First-principles data

Formula; Space group; Case; experiment; Functional; Remark; Result
tetragonal LaIrGeP; P4/nmm, No. 129; -; -; r2SCAN; -; g(EF) 0.34 per eV per atom
GeSb3Te6; P21/m; -; -; r2SCAN+rVV10; -; magnetic moment per atom 0.00 μB per atom
tetragonal Na5CuO2Se; P4/mmm, No. 123; -; -; HSE06; -; theoretical bandgap 2.90 eV
zircon-type NdVO4; -; -; -; vdW-DF2; -; enthalpy of formation -3.36 eV atom⁻¹
GeSi5C6; Pmm2; -; -; r2SCAN; -; average volume per atom 10.6 A^3/atom
orthorhombic PdIn6Sn2; Amm2, No. 38; -; -; r2SCAN; -; "Sn 5s orbital occupancy per atom 1.4; occupied Sn 5s band center relative to the Fermi level -6.87 eV; Sn 5p orbital occupancy per atom 2.5; occupied Sn 5p band center relative to the Fermi level -2.91 eV"
triclinic C11H9CdN7O4; P-1, No. 2; -; -; r2SCAN+rVV10; -; "electron DOS effective mass 6.8 mₑ; electron effective density of states (Nc) at 300 K 4.5e+20 per cm³; gap to the next-higher conduction band 0.01 eV; hole mass 13 mₑ; hole density-of-states effective mass 11 mₑ; 300 K effective density of valence-band states NV 9.1e+20 per cm³"
monoclinic Ba2SnO4; P21/m, No. 11; pressurized to 4 GPa; Ba2SnO4 (I4/mmm) at ambient pressure: volume = 16.17 Å³/atom (diffraction); PBEsol; -; average volume per atom 18.1 A^3/atom
triclinic C10H16CdN2O4S4; P-1, No. 2; -; -; r2SCAN+rVV10; -; B0 15 GPa
rutile-type ZrO2; P42/mnm, No. 136; pressurized to 8 GPa; ZrO2 (phase not stated) at ambient pressure: refractive index = 2.13; HSE06+BSE; -; "EB of the lowest-lying direct exciton 0.388 eV; refractive index at 589 nm including excitonic effects 2.267"
interface between copper(111) and boron arsenide (110); -; -; -; r2SCAN+rVV10; -; interfacial distance 1.83 angstrom
monoclinic YPu2Br6; C2/m, No. 12; -; -; HSE06; -; theoretical bandgap 0.00 eV
monoclinic CsAuSe2S; C2/c, No. 15; -; -; HSE06; -; theoretical bandgap 2.09 eV
rhombohedral LaAu4Zn2Al; R-3m, No. 166; -; -; r2SCAN; -; average volume per atom 19.2 A^3/atom
trigonal Y3Bi2S; P-3m1, No. 164; -; -; r2SCAN+rVV10; -; "G 42.9 GPa; Young's modulus E 107 GPa; negative ratio of transverse to axial strain 0.25; calculated density 7.22 g cm⁻³; bulk modulus (K) 69.9 GPa; universal anisotropic index 1.0"
MnInVF6; C2; -; -; r2SCAN+U; -; "manganese phonon band centre 194 1/cm; indium phonon band centre 52 1/cm; vanadium phonon band centre 312 1/cm; fluorine phonon band centre 265 1/cm"
Sr2Cu5Au12; R-3m; -; -; r2SCAN; -; "interband part of Im ε(ω) at a photon energy of 0.5 eV 96; interband part of Im ε(ω) at a photon energy of 0.75 eV 40; interband part of Im ε(ω) at a photon energy of 1 eV 25; interband part of Im ε(ω) at a photon energy of 1.25 eV 21; interband part of Im ε(ω) at a photon energy of 1.5 eV 19; interband part of Im ε(ω) at a photon energy of 2 eV 8.4"
Ti3GeO8; C222; interstitial Ge; -; r2SCAN with HSE06 band edges; further charges may be stable; "transition level ε(4+/3+) measured from the VBM 3.44 eV; transition level ε(3+/2+) measured from the VBM 3.44 eV"
tetragonal LaNi2Ga2; I4/mmm, No. 139; -; -; r2SCAN; -; bulk resistivity times mean free path along the axis where the product is largest 20.0 ×10⁻¹⁶ Ω m²
orthorhombic CuInTiTe3; Cmcm, No. 63; -; -; r2SCAN+rVV10; -; "average QTAIM charge of Cu 0.14 e; average QTAIM charge of In 0.62 e; average QTAIM charge of Ti 1.49 e; average QTAIM charge of Te -0.75 e"
NaTi2(AsO4)3; R-3c; -; -; MPB, on r2SCAN with the gap of HSE06; -; short-wavelength limit of anomalous group-velocity dispersion in a waveguide 769 nm
orthorhombic LaAuOTe; Cmme, No. 67; -; -; r2SCAN; -; "averaged La self-IFC 156 N/m; averaged Au self-IFC 79 N/m; averaged O self-IFC 114 N/m; averaged Te self-IFC 102 N/m"
Ti3TaN; Pm-3m; -; -; r2SCAN; -; enthalpy of formation -0.80 eV atom⁻¹
tetragonal Zn2GeSiAs4; I-4, No. 82; -; -; r2SCAN; -; "lattice parameter along the a axis 5.640 angstrom; cell length c 11.06 angstrom; calculated density 5.014 g cm⁻³; average nearest-neighbor distance ⟨dNN⟩ 2.397 angstrom; average nearest-neighbor distance around As (CN = 4) 2.427 angstrom"
MgZnSeS; P3m1; F on Se's site, in the growth that favours it most; -; r2SCAN with HSE06 band edges; further charges may be stable; formation energy for EF in the middle of the band gap 0.22 eV
orthorhombic La3Zn2Ga9; Immm, No. 71; -; -; r2SCAN; -; average volume per atom 20.2 A^3/atom
tetragonal PuCoBC; P4/nmm, No. 129; -; -; r2SCAN; -; "average Bader volume of Pu 16.9 Å³; average Bader volume of Co 11.1 Å³; average Bader volume of B 6.5 Å³; average Bader volume of C 13.0 Å³"
RhGa contact to silicon(001); -; -; -; r2SCAN with HSE06 band edges; this method failed its lab check; "n-type barrier height 0.60 eV; p-type barrier height 0.52 eV"
Sc2HfS4; Cmmm; -; -; r2SCAN; -; "Sc 3d PDOS at EF (states/eV/Sc atom) 0.69; Hf 5d PDOS at EF (states/eV/Hf atom) 0.98; S 3p PDOS at EF (states/eV/S atom) 0.086"
(NH4)4NbW4O15; P-4; -; -; r2SCAN; -; magnetic moment per atom 0.00 μB per atom
roquesite (CuInS2); -; substitutional manganese impurity at the copper site (Mn(Cu)); -; r2SCAN with HSE06 band edges; further charges may be stable; number of singly occupied orbitals in the +1 charge state 5
Ce2CoSi3; P6/mmm; -; -; r2SCAN; -; "E_hull 0.0 meV atom⁻¹; cohesion energy 5.18 eV atom⁻¹; calculated density 5.99 g cm⁻³"